Simulation summary

SrCaCuO3 (C2/m), T/K = 300 by r²SCAN => κL 6.5 W m-1 K-1, isotope-pure lattice thermal conductivity (LTC) 6.6 W m-1 K-1, κph with boundary scattering for 100 nm grains 4.6 W m-1 K-1, thermal diffusivity due to phonons 2.5 mm²/s, CV 2.61 MJ/(m³ K), heat-capacity-weighted anharmonic linewidth-to-frequency ratio in percent 2.2
Ba2In2O5 (P21/c) by LDA (remark: doubtful: it includes the strain energy of another functional's geometry) => E_form -2.1 eV atom⁻¹
Ca5Ga2As6 (Pbam) by r2SCAN+rVV10 => cell volume per atom 24 Å³ per atom [measured: volume = 23.90 Å³/atom (diffraction)]
Pd9NiSb2 (P4/mmm) by PBEsol+DMFT => maximum PM-phase persistent d-shell moment 0.859 μB, maximum equal-time d-shell moment 1.056 μB
Ga1.958Dy0.042O3 (C2/m), random alloy by HSE06 (remark: 4f levels left out) => calculated min. direct gap 4.19 eV
Sr3Ga2O6 (I4/mmm), F substitutional on O, Wyckoff position 8g (0, 0.5, 0.08) by HSE06 => ε(+1/0) − Ev 2.83 eV, Ec − ε(+1/0) 0.02 eV
K2Li2PuS4 (C2/m) by r²SCAN => net magnetic moment μ 0.0 μB per atom
Rb2YPuTe4 (P2/m) by r2SCAN+rVV10 => largest magnetic moment from the spin density integrated over an atomic sphere 4.96 μB